{"compound": "IrYCaO₆", "space_group": "P-31c", "method": "hybrid DFT (HSE06)", "calculated lowest direct bandgap [eV]": 0.33}
{"compound": "Co₂Sc", "space_group": "Fd-3m", "method": "revPBE+D3", "volume per atom [Å^3/atom]": 13.0, "experiment": "volume 13.63 Å³/atom (diffraction)"}
{"compound": "cubic YOF", "space_group": "F-43m", "system": "valence-band holes", "method": "r²SCAN+SOC", "max. power factor/τ (T = 300 K) [×10¹⁰ W/(m K² s)]": 55, "max. power factor/τ (T = 600 K) [×10¹⁰ W/(m K² s)]": 81, "max. power factor/τ (T = 900 K) [×10¹⁰ W/(m K² s)]": 87}
{"compound": "CoTiSi", "space_group": "Pnma", "method": "DFT (r2SCAN)", "density of electronic states g(E) within roughly 0.4 eV on either side of the Fermi level [states/eV per atom]": 0.706}
{"compound": "Ga₂Ba₃O₆", "space_group": "I4/mmm", "method": "hybrid DFT (HSE06)", "high-frequency dielectric constant ε_∞": 3.93, "index of refraction (n)": 1.98, "optical birefringence": 0.086, "sub-bandgap reflectance": 0.108, "electronic polarizability α_e [Å³ per formula unit]": 20.0}
{"compound": "WMoSe3S", "space_group": "P-6m2", "system": "at 300 K", "method": "r²SCAN+rVV10", "phonon frequency below which 50% of the heat is carried [1/cm]": 74, "phonon frequency below which 90% of the heat is carried [1/cm]": 127}
{"compound": "Gd3AuO6", "space_group": "P-1", "method": "DFT (r2SCAN)", "band gap pressure coefficient [meV/GPa]": 17.9, "calculated change in band gap per unit volumetric strain [eV]": -2.52, "calculated dE_g^dir/d ln V [eV]": -1.96, "logarithmic volume derivative of the magnetic moment": 0.02, "inverse volume compressibility [GPa]": 141}
{"compound": "BeHgS₂", "space_group": "I-42d", "method": "r²SCAN+SOC", "valence-band spin splitting [meV]": 0.00, "spin-splitting energy ΔE (CB) [meV]": 0.00}
{"compound": "ZrK₂Si₃O₉", "space_group": "P6₃/m", "system": "aluminum on the silicon site (AlSi)", "method": "r²SCAN with HSE06 band edges", "remark": "further charges may be stable", "(1−/0) defect level above the top of the valence band [eV]": 1.89, "(1−/0) defect level below the bottom of the conduction band [eV]": 4.79}
{"compound": "CuAu3Te2", "space_group": "R-3m", "system": "(0001) surface, ending in half a plane of Cu over Te, from the bulk band edges", "method": "hybrid DFT (HSE06)", "surface ionization energy [eV]": 5.32}
{"compound": "Pd₂ZrO₆", "space_group": "P-31m", "system": "uniaxial [1-100] strain of -0.5%", "method": "mBJ", "calculated band gap E_g [eV]": 2.15}
{"compound": "Cu₄Y₃Ge₄", "space_group": "Immm", "method": "DFT (r2SCAN)", "ε_2^inter(0.5 eV)": 35, "ε_2^inter(0.75 eV)": 20, "ε_2^inter(1 eV)": 13, "ε_2^inter(1.25 eV)": 14, "ε_2^inter(1.5 eV)": 17, "ε_2^inter(2 eV)": 18}
{"compound": "Cu₂SiS₃", "space_group": "Cmc2₁", "system": "sulfur self-interstitial (Sᵢ)", "method": "hybrid DFT (HSE06)", "remark": "further charges may be stable", "(2−/0) defect level above the top of the valence band [eV]": 1.70, "(2−/0) defect level below the bottom of the conduction band [eV]": 0.76}
{"compound": "AuBiSr₂O₆", "space_group": "C2/m", "method": "DFT (r2SCAN)", "formation energy relative to the convex hull [meV atom⁻¹]": 38, "cohesive energy [eV/atom]": 4.37, "ρ_calc [g/cm^3]": 7.43, "ΔE_f with SOC [eV/atom]": -1.705}
{"compound": "BiY₄SbSe₂", "space_group": "P2/m", "method": "r²SCAN+rVV10", "ΔH_f [eV/atom]": -1.65}
{"compound": "BiLuO₄", "space_group": "C2/c", "system": "neutral lutetium vacancy defect (VLu), Lu-rich chemical potentials", "method": "DFT (r2SCAN)", "E_f (unrelaxed) [eV]": 16.69, "Δμ_tot [Bohr magnetons]": 1}
{"compound": "Ga₂MgSe₄", "space_group": "I-42m", "method": "r²SCAN+rVV10", "bulk-to-shear modulus ratio": 2.07, "longitudinal wave speed c_L [km s⁻¹]": 3.95, "transverse wave speed c_T [km s⁻¹]": 2.14, "average sound velocity [km s⁻¹]": 2.39, "characteristic Debye temperature Θ [K]": 244, "lower limit of lattice thermal conductivity [W m⁻¹ K⁻¹]": 0.54}
{"compound": "La₂Ni₃/CdSe(10-10) contact", "method": "r²SCAN with HSE06 band edges", "remark": "this method failed its lab check", "electron barrier height [eV]": -0.38, "hole barrier height [eV]": 1.79}
{"compound": "YKP₂S₆", "space_group": "P-1", "method": "DFT (r2SCAN)", "calculated lowest direct bandgap [eV]": 3.00}
{"compound": "IrGdGe", "space_group": "Pnma", "system": "recoil-free γ-ray resonance absorption by iridium-193", "method": "DFT (r2SCAN)", "Ir Mössbauer isomer shift with respect to iridium metal [mm/s]": 0.04}
{"compound": "ScAl2Si", "space_group": "I4/mmm", "method": "DFT (r2SCAN)", "Al quadrupolar coupling constant C_Q (absolute value) [MHz]": 0.396, "frequency of the uppermost Al NQR line [MHz]": 0.119, "electric field gradient V_zz at Si [×10²¹ V/m²]": 6.38, "EFG asymmetry (Si)": 0.00}
{"compound": "Na2LaO6I", "space_group": "R-3", "system": "+2% biaxial strain in the (11-20) plane", "method": "DFT (r2SCAN)", "remark": "without LO-TO splitting", "top zone-centre optical mode [1/cm]": 739}
{"compound": "In2Au4AsBi", "space_group": "I4/mmm", "method": "HISS", "remark": "doubtful: it relaxed to a cell whose proportions differ from the given one's by over 8%", "calculated band gap E_g [eV]": 0.00}
{"compound": "ordered In₀.₅Ga₀.₂₅Al₀.₂₅Te", "space_group": "I-42m", "method": "HISS", "electron band mass [m_0]": 0.47}